When rock-salt BaTe (Fm-3m) is calculated with PBE, the VRH shear modulus G is 16.57 GPa, the isotropic Young's modulus in the Voigt–Reuss–Hill (VRH) scheme is 41.69 GPa, the elastic tensor component C11 is 67.14 GPa, the elastic tensor component C12 is 9.50 GPa and the elastic tensor component C44 is 11.24 GPa.

We ran PBEsol on YScGaN3 (P3m1) and found that its VRH shear modulus G is 80.10 GPa, its isotropic Young's modulus in the Voigt–Reuss–Hill (VRH) scheme is 211.3 GPa, its elastic tensor component C11 is 347.2 GPa, its elastic tensor component C12 is 140.1 GPa and its elastic tensor component C13 is 100.3 GPa.

When SrGaSnH (P3m1) is calculated with PBEsol, the VRH shear modulus G is 33.71 GPa, the isotropic Young's modulus in the Voigt–Reuss–Hill (VRH) scheme is 80.58 GPa, the elastic tensor component C11 is 117.1 GPa, the elastic tensor component C12 is 29.59 GPa and the elastic tensor component C13 is 20.23 GPa.

We ran PET-OMAD-S (machine-learned potential) on CsCl-type SiRu and found that its VRH shear modulus G is 113.6 GPa, its isotropic Young's modulus in the Voigt–Reuss–Hill (VRH) scheme is 295.8 GPa, its elastic tensor component C11 is 455.2 GPa, its elastic tensor component C12 is 146.8 GPa, its elastic tensor component C44 is 92.35 GPa and its maximum zone-centre phonon frequency ω_max of the modelled cell is 313.3 cm⁻¹.

In experiments on CuBr (F-43m), the C11 is 43.5 GPa, the C12 is 34.9 GPa and the C44 is 14.7 GPa. We ran PBEsol on zincblende CuBr and found that its VRH shear modulus G is 12.29 GPa, its isotropic Young's modulus in the Voigt–Reuss–Hill (VRH) scheme is 34.29 GPa, its elastic tensor component C11 is 63.06 GPa, its elastic tensor component C12 is 49.85 GPa, its elastic tensor component C44 is 18.62 GPa and its ν (Hill average) is 0.395.

When Ti (P63/mmc) is measured, the shear modulus is 43.8 GPa (293 K), the Young's modulus is 117 GPa (hcp), the C11 is 162.4 GPa (hcp, single crystal, 298 K), the C12 is 92 GPa (hcp alpha, single crystal, ultrasonic), the C13 is 69 GPa (hcp, single crystal, 298 K) and the C33 is 180.7 GPa (hcp, single crystal, 298 K). When α-Ti (P63/mmc) is calculated with PET-OMAD-S (machine-learned potential), the VRH shear modulus G is 47.71 GPa, the isotropic Young's modulus in the Voigt–Reuss–Hill (VRH) scheme is 124.9 GPa, the elastic tensor component C11 is 174.6 GPa, the elastic tensor component C12 is 79.08 GPa, the elastic tensor component C13 is 69.01 GPa and the elastic tensor component C33 is 195.7 GPa.

When Ru (P63/mmc) at ambient pressure is measured, the shear modulus is 172.6 GPa, the Young's modulus is 475.8 GPa (single crystal, Hill average of measured single-crystal constants), the C13 is 168 GPa and the C33 is 624 GPa. When Ru (hcp, P63/mmc) at ambient pressure is measured, the C11 is 569.9 GPa (single crystal, 173 K) and the C12 is 188 GPa (300 K). When hcp Ru (P63/mmc) (at 1.5 GPa) is calculated with PET-OMAD-S (machine-learned potential), the VRH shear modulus G is 194.8 GPa, the isotropic Young's modulus in the Voigt–Reuss–Hill (VRH) scheme is 488.7 GPa, the elastic tensor component C11 is 592.5 GPa, the elastic tensor component C12 is 180.0 GPa, the elastic tensor component C13 is 199.8 GPa and the elastic tensor component C33 is 647.7 GPa.

When K4HF3 (Pm-3m) is calculated with PET-OMAD-S (machine-learned potential), the VRH shear modulus G is 15.77 GPa, the isotropic Young's modulus in the Voigt–Reuss–Hill (VRH) scheme is 39.35 GPa, the maximum zone-centre phonon frequency ω_max of the modelled cell is 653.6 cm⁻¹, the mixing energy relative to KF and KH in the Fm-3m structure is 3.317 meV per atom, the ν (Hill average) is 0.247 and the speed of sound (longitudinal, polycrystalline) is 4.504 km/s.

We ran PBEsol on ScAlN2 (R3m) (-0.5% uniaxial strain along [1-100]) and found that its VRH shear modulus G is 55.81 GPa, its isotropic Young's modulus in the Voigt–Reuss–Hill (VRH) scheme is 150.7 GPa, its E_strain is 0.212 meV per atom, its σ (uniaxial, tension positive) is -1.024 GPa and its ν (Hill average) is 0.350.

Measurements on Y (P63/mmc) at ambient pressure find a shear modulus of 25.6 GPa (298 K). Measurements on Y (hcp, P63/mmc) at ambient pressure find a Young's modulus of 64.8 GPa, a C12 of 28.5 GPa (single crystal, 350 K) and a C13 of 21 GPa (single crystal, 300 K). Measurements on Y (hexagonal, P63/mmc) at ambient pressure find a C11 of 77.9 GPa (single crystal, 298 K, adiabatic) and a C33 of 79.8 GPa (single crystal, 75 K). When hexagonal close-packed Y (at 4 GPa) is calculated with PET-OMAD-S (machine-learned potential), the VRH shear modulus G is 22.30 GPa, the isotropic Young's modulus in the Voigt–Reuss–Hill (VRH) scheme is 57.75 GPa, the elastic tensor component C11 is 74.34 GPa, the elastic tensor component C12 is 29.37 GPa, the elastic tensor component C13 is 33.85 GPa and the elastic tensor component C33 is 80.15 GPa.

When CsI (Pm-3m) is measured, the shear modulus is 7.2 GPa, the Young's modulus is 18 GPa, the C11 is 24.46 GPa (CsCl type, single crystal, 298 K, adiabatic), the C12 is 6.61 GPa (CsCl type, single crystal, 298 K, adiabatic), the C44 is 6.29 GPa (CsCl type, single crystal, 298 K, adiabatic) and the Poisson's ratio is 0.256 (CsCl type, 300 K, Hill average of measured single-crystal constants, ultrasonic pulse). When CsCl-type CsI is calculated with PBEsol, the VRH shear modulus G is 7.87 GPa, the isotropic Young's modulus in the Voigt–Reuss–Hill (VRH) scheme is 19.58 GPa, the elastic tensor component C11 is 24.80 GPa, the elastic tensor component C12 is 6.71 GPa, the elastic tensor component C44 is 7.17 GPa and the ν (Hill average) is 0.244.

We ran PBEsol on KO3Br (R3m) and found that its VRH shear modulus G is 14.15 GPa, its isotropic Young's modulus in the Voigt–Reuss–Hill (VRH) scheme is 34.48 GPa, its elastic tensor component C11 is 47.85 GPa, its elastic tensor component C12 is 13.97 GPa, its elastic tensor component C13 is 12.50 GPa and its elastic tensor component C33 is 22.52 GPa.

We ran PBEsol on LiPF6 (R-3) and found that its VRH shear modulus G is 19.11 GPa, its isotropic Young's modulus in the Voigt–Reuss–Hill (VRH) scheme is 43.61 GPa, its elastic tensor component C11 is 38.56 GPa, its elastic tensor component C12 is -0.86 GPa and its elastic tensor component C13 is 15.15 GPa.

We ran PBEsol on LaBr3 (P63/m) (on the lattice of LaCl3) and found that its VRH shear modulus G is 23.91 GPa, its isotropic Young's modulus in the Voigt–Reuss–Hill (VRH) scheme is 63.99 GPa, its elastic tensor component C11 is 82.20 GPa, its elastic tensor component C12 is 44.00 GPa and its elastic tensor component C13 is 66.93 GPa.

We ran PBEsol on AlBN2 (P-4m2) (+1.5% shear strain between [001] and [100]) and found that its VRH shear modulus G is 182.4 GPa, its isotropic Young's modulus in the Voigt–Reuss–Hill (VRH) scheme is 446.4 GPa, its E_strain is 1.143 meV per atom, its shear stress σs is 3.043 GPa and its ν (Hill average) is 0.224.

We ran PET-OMAD-S (machine-learned potential) on NbSiC2 (P-4m2) and found that its VRH shear modulus G is 65.12 GPa, its isotropic Young's modulus in the Voigt–Reuss–Hill (VRH) scheme is 176.1 GPa, its elastic tensor component C11 is 327.3 GPa, its elastic tensor component C12 is 94.53 GPa, its elastic tensor component C13 is 158.5 GPa and its elastic tensor component C33 is 316.3 GPa.

When LuPO4 (I41/amd) at ambient pressure is measured, the shear modulus is 73.3 GPa (Hill average of elastic constants measured by Brillouin scattering), the Young's modulus is 192.1 GPa (Hill average of elastic constants measured by Brillouin scattering), the C11 is 320 GPa (Brillouin scattering), the C12 is 36 GPa (Brillouin scattering), the C13 is 115 GPa (Brillouin scattering) and the C33 is 382 GPa (Brillouin scattering). When zircon-type LuPO4 (I41/amd) (at 3 GPa) is calculated with PET-OMAD-S (machine-learned potential), the VRH shear modulus G is 48.37 GPa, the isotropic Young's modulus in the Voigt–Reuss–Hill (VRH) scheme is 126.5 GPa, the elastic tensor component C11 is 180.8 GPa, the elastic tensor component C12 is 35.05 GPa, the elastic tensor component C13 is 72.86 GPa and the elastic tensor component C33 is 313.0 GPa.

When NaLi7Se4 (P-43m) is calculated with PET-OMat-S (machine-learned potential), the VRH shear modulus G is 21.48 GPa, the isotropic Young's modulus in the Voigt–Reuss–Hill (VRH) scheme is 52.56 GPa, the maximum zone-centre phonon frequency ω_max of the modelled cell is 416.3 cm⁻¹, the mixing energy relative to Li2Se and Na2Se in the Fm-3m structure is 25.52 meV per atom, the ν (Hill average) is 0.223 and the speed of sound (longitudinal, polycrystalline) is 4.650 km/s.

Experimentally, AlTi (P4/mmm) has a Young's modulus of 175.6 GPa. Experimentally, AlTi (γ, P4/mmm) has a shear modulus of 70.1 GPa. When AlTi (P63/mmc) is calculated with MACE-MPA-0 (machine-learned potential), the VRH shear modulus G is 51.46 GPa, the isotropic Young's modulus in the Voigt–Reuss–Hill (VRH) scheme is 134.7 GPa, the elastic tensor component C11 is 152.1 GPa, the elastic tensor component C12 is 99.46 GPa, the elastic tensor component C13 is 80.01 GPa and the elastic tensor component C33 is 247.9 GPa.

When TiCuAl2 (P4/mmm) is calculated with EAM (force field) (remark: doubtful: it relaxed to a cell whose proportions differ from the given one's by over 8%), the VRH shear modulus G is 35.58 GPa, the isotropic Young's modulus in the Voigt–Reuss–Hill (VRH) scheme is 92.70 GPa, the elastic tensor component C11 is 110.8 GPa, the elastic tensor component C12 is 74.99 GPa, the elastic tensor component C13 is 59.97 GPa and the elastic tensor component C33 is 98.63 GPa.

We ran PBEsol on Cs2SnBr2Cl4 (I4/mmm) and found that its VRH shear modulus G is 6.22 GPa, its isotropic Young's modulus in the Voigt–Reuss–Hill (VRH) scheme is 15.72 GPa, its maximum zone-centre phonon frequency ω_max of the modelled cell is 285.1 cm⁻¹, its ν (Hill average) is 0.264, its speed of sound (longitudinal, polycrystalline) is 2.224 km/s and its shear sound speed (polycrystalline) is 1.259 km/s.

Measurements on RbCl (Fm-3m) find a shear modulus of 7.64 GPa (rock salt, 300 K, Hill average of single-crystal elastic constants, ultrasonic pulse), a Young's modulus of 21 GPa (cubic, polycrystal, 293 K), a C11 of 36.45 GPa (rock salt, single crystal), a C12 of 6.1 GPa (rock salt, single crystal), a C44 of 4.7 GPa (cubic, 298 K) and a Poisson's ratio of 0.3 (polycrystal, 298 K). We ran PBE on rocksalt RbCl and found that its VRH shear modulus G is 7.67 GPa, its isotropic Young's modulus in the Voigt–Reuss–Hill (VRH) scheme is 19.51 GPa, its elastic tensor component C11 is 31.78 GPa, its elastic tensor component C12 is 5.44 GPa, its elastic tensor component C44 is 5.26 GPa and its ν (Hill average) is 0.271.

We ran PBEsol on ZnCdS2 (P-4m2) and found that its VRH shear modulus G is 24.07 GPa, its isotropic Young's modulus in the Voigt–Reuss–Hill (VRH) scheme is 64.79 GPa, its maximum zone-centre phonon frequency ω_max of the modelled cell is 306.6 cm⁻¹, its mixing energy relative to ZnS and CdS in the F-43m structure is 16.13 meV per atom, its ν (Hill average) is 0.346 and its speed of sound (longitudinal, polycrystalline) is 4.709 km/s.

When HgCdSeTe (Pmm2) is calculated with PET-OMAD-S (machine-learned potential), the VRH shear modulus G is 12.77 GPa, the isotropic Young's modulus in the Voigt–Reuss–Hill (VRH) scheme is 34.98 GPa, the ν (Hill average) is 0.370, the speed of sound (longitudinal, polycrystalline) is 2.999 km/s, the shear sound speed (polycrystalline) is 1.363 km/s and the elastic Debye temperature θD is 145.1 K.